Simulation summary

Within GGA-PBEsol, FeCo4Pt in P6/mmm is found to have a volume of 12 Å3/atom. VCdBiO5 in Pna21, No. 33 was studied in r²SCAN, where its volume equals 14 Å3/atom. Measurements on it find a volume of 14.37 Å³/atom (diffraction). Within GAM, AlInB2P4 in Pmm2, No. 25 is found to have a volume of 17 Å3/atom. Within HSE, Sr3TeO6 in P21/c is found to have a volume of 15 Å3/atom. In experiments on Sr3TeO6 (P-1), the volume is 14.36 Å³/atom (296 K, diffraction). VTaCu6Te8 in P-4m2, No. 115 (ε_biax = +1% in the (110) plane) was studied in HSE, where its volume equals 27 Å3/atom. Within MS-B86bl, Al3Ir4Hf in P4/mmm, No. 123 is found to have a volume of 14 Å3/atom. Within SevenNet-0 (machine-learned potential), TbPtC2 in Amm2 is found to have a volume of 14 Å3/atom. Sc2Ti2O7 in C2/m was studied in r²SCAN, where its volume equals 13 Å3/atom. Within r²SCAN, CuAg2F6 in P21/c, No. 14 is found to have a volume of 14 Å3/atom. SrPdSn2 in Cmcm was studied in OFR2, where its volume equals 26 Å3/atom. Ge3SeS2 in P3m1, No. 156 was studied in rev-vdW-DF2, where its volume equals 21 Å3/atom. Within r²SCAN, AlPtTh in P-62m, No. 189 is found to have a volume of 21 Å3/atom. Within SevenNet-l3i5 (machine-learned potential), CuCoWTi in Pmmm, No. 47 is found to have a volume of 13 Å3/atom. Within r²SCAN, Al2PtIr in P-3m1, No. 164 (3/3 superlattice) is found to have a volume of 14 Å3/atom. Within r²SCAN, BiSnCdSb in I212121, No. 24 is found to have a volume of 37 Å3/atom. NiV in P4/mmm, No. 123 was studied in GGA-PBEsol, where its volume equals 11 Å3/atom. tin(IV) fluoride in I41/amd, No. 141 was studied in r²SCAN, where its volume equals 12 Å3/atom. In the lab, SnF4 (I4/mmm) shows a volume of 13.01 Å³/atom (diffraction). Al3AuSr3Si2 in P-62m, No. 189 was studied in r²SCAN, where its volume equals 23 Å3/atom. Li2CuVO4 in Imma was studied in r2SCAN+U, where its volume equals 9 Å3/atom. Within GGA-PBEsol, NbZrHf2N3 in R3m, No. 160 is found to have a volume of 13 Å3/atom. Pb3Sn2Se2Te3 in R3m, No. 160 (uniaxially strained by -1.6% along [1-100]) was studied in MACE-MPA-0 (machine-learned potential), where its volume equals 32 Å3/atom. Within r²SCAN, ScIr4ZnGa2 in P4/mmm is found to have a volume of 14 Å3/atom. Ir2Rh2Cu in Cm was studied in GGA-PBEsol, where its volume equals 13 Å3/atom. C17H15BrO in P-1, No. 2 was studied in r2SCAN+rVV10, where its volume equals 10 Å3/atom. Within EAM (force field), Ni4Fe in Immm, No. 71 (ε_biax = +3% in the (100) plane) is found to have a volume of 11 Å3/atom. Within r2SCAN+rVV10, Na2H2P2O6·6H2O in C2/c, No. 15 is found to have a volume of 9 Å3/atom. Experimentally, it has a volume of 9.38 Å³/atom (diffraction). Ti2Sc2CSb2 in I4/mmm, No. 139 was studied in r²SCAN, where its volume equals 19 Å3/atom. aluminum nitride in P42/mnm, No. 136 (ε_biax = +1% in the (110) plane) was studied in PET-MAD-S 1.6+D3(BJ) (machine-learned potential), where its volume equals 11 Å3/atom. As measured, unstrained AlN (P63mc) has a volume of 10.43 Å³/atom (diffraction). Within r2SCAN+rVV10, BeZr3P2 in Pnma, No. 62 is found to have a volume of 16 Å3/atom. α-lanthanum sulfide was studied in DFT-LDA, where its volume equals 24 Å3/atom. When it is measured, the volume is 25.78 Å³/atom (diffraction). GaTlCs6Sb4 in Cm, No. 8 was studied in r²SCAN, where its volume equals 51 Å3/atom. Rh2PbO4 in P21/m, No. 11 was studied in r²SCAN, where its volume equals 14 Å3/atom.